Compound  Symmetry  System  measured  Functional  Volume [Å³ per atom]
monoclinic titanium molybdenum germanide Ti₂MoGe₂  C2/m  -  -  DFT (PBEsol)  15.7
monoclinic erbium gold telluride Er₇Au₂Te₂  C2/m  -  volume = 26.43 Å³/atom (293 K, diffraction)  DFT (r2SCAN)  26.8
La4IrO7  C2/m  -1.5% uniaxial strain along [010]  -  DFT (r2SCAN)  15.4
tetragonal lithium rhenium oxide LiReO₄  I4₁cd  -  LiReO4 (P-1): volume = 14.47 Å³/atom (diffraction)  DFT (PBEsol)  14.9
monoclinic NiCu₂SiO₄  P2/m  uniaxial strain ∥ [001]: +1.6%  -  MACE-MPA-0 (machine-learned potential)  10.6
NbSiSb  P4/nmm  -  -  DFT (r2SCAN)  18.3
orthorhombic LuCdNO  Pmma  -  -  r2SCAN+D4  15.1
cubic manganese ruthenium germanide Mn₂RuGe  F4̄3m  -  -  DFT (r2SCAN)  13.5
Nb6Mo2Ga  P-3m1  -  -  DFT (r2SCAN)  17.1
Nb4O5  P42/nmc  -1.6% biaxial strain in the (110) plane  unstrained Nb4O5 (P42/nmc): volume = 11.83 Å³/atom (diffraction)  PET-OMat-S (machine-learned potential)  12.1
BaSr2WN4  Pbca  -  -  DFT (r2SCAN)  19.3
triclinic C₁₅H₃₀InN₃O₃S₃  P1̄  -  -  r2SCAN+D3(BJ)  9.8
orthorhombic Zn₂HgSeTe₂  Imm2  -  -  Stillinger-Weber (force field)  28.1
orthorhombic intermetallic NiRu₄Ir  Amm2  -  -  DFT (r2SCAN)  13.2
tetragonal intermetallic Nb₃Ga₂  P4/mbm  -  volume = 16.77 Å³/atom (diffraction)  DFT (r2SCAN)  16.7
cubic barium zirconium tin oxide Ba₂ZrSnO₆  Fm3̄m  pressure: 2 GPa  -  rigid-ion Morse (force field)  14.2
rhombohedral SrTlSeBr  R3m  -  -  r2SCAN+rVV10  33.8
tetragonal iron sulfide Fe₃S  I4̄  -  -  DFT (r2SCAN)  12.3
monoclinic Zn₈Te₃Se₅  Cm  -  -  PET-MAD-S 1.6+D3(BJ) (machine-learned potential)  24.4
tetragonal SbGaO₃  P4mm  -  -  HSE06+D3  12.2
AgGa2AsTe2  I-4m2  -  -  r2SCAN+rVV10  27.4
CsCl-type RhIn  Pm-3m  +1% biaxial strain in the (110) plane  unstrained RhIn (Pm-3m): volume = 16.32 Å³/atom (diffraction)  OFR2  16.4
monoclinic tantalum oxide Ta₂O₅  C2/m  pressure: 12 GPa  Ta2O5 (Pmmm) at ambient pressure: volume = 12.73 Å³/atom (diffraction)  TM  12.9
tetragonal GaInAsSb  P4/mmm  -  -  optB88-vdW  25.0
Sc2Pt2Al3Si  Cm  -  -  DFT (r2SCAN)  16.8
cubic calcium bismuth oxide Ca₂Bi₂O₇  Fd3̄m  -  -  DFT (r2SCAN)  14.2
monoclinic intermetallic Ag₄CuNiSn₂  Pm  uniaxial strain ∥ [100]: -1%  -  DFT (r2SCAN)  17.1
tetragonal intermetallic TaIrPtNi  I4̄m2  -  -  r2SCAN+rVV10  14.2
cubic intermetallic SrCa₃Pt  Pm3̄m  -  -  BEEF-vdW  38.5
trigonal magnesium gallium oxide Mg₃Ga₂O₄  P3̄m1  -  -  DFT (r2SCAN)  11.6
tetragonal copper indium aluminum sulfide Cu₂InAlS₄  I4̄2m  uniaxial strain ∥ [001]: -1.5%  -  HISS  19.7
orthorhombic yttrium cobalt germanide YCoGe  Pnma  -  -  DFT (r2SCAN)  17.9